PET-MAD-S 1.6 (machine-learned potential) run on La3SnSb2(100) [Immm, no. 71], 9.0 Å film finished: surface energy = 0.93 J/m2
HSE06 run on Nb2O5 glass, S on the O site, mean over sites (remark: this method failed its lab check; a learned potential made the glass) finished: effective correlation energy U (charge +1) = -1.38 eV, effective correlation energy U (charge 0) = 2.08 eV
PBEsol run on rhombohedral KNbO3 [R3m, no. 160], +1.5% uniaxial strain along [11-20] (remark: without LO-TO splitting) finished: top optical phonon = 575 cm-1; vs experiment: unstrained KNbO3 (R3m): highest zone-centre phonon = 600 cm⁻¹ (A1(TO) frequency)
HSE06 run on α-GaN, interstitial Li atom neighboring Ca on the Ga site finished: transition level above valence band (+1/0) = 0.28 eV, transition level below conduction band (+1/0) = 2.92 eV